formula & symmetry & expt. & functional & V/N [Å^3/atom] \\
\hline
Zr2FePdSb2 & I-42d & - & r²SCAN & 20.1 \\
W26C27 & Amm2 & - & r²SCAN & 10.6 \\
Ba3U2SnS9 & P-3m1 & - & r2SCAN+rVV10 & 27.6 \\
Ba2TaO4 & I4/mmm & - & r2SCAN+D3(BJ) & 15.9 \\
Ba2AmSnO6 & Fm-3m & - & r²SCAN & 15.5 \\
ZnMnTe2 & R3m & - & r2SCAN+rVV10 & 29.5 \\
CsRbTlBi & Imm2 & - & GGA-PBEsol & 43.0 \\
defect chalcopyrite HgAl2Se4 & - & volume 24.99 Å³/atom (diffraction) & LDA & 24.4 \\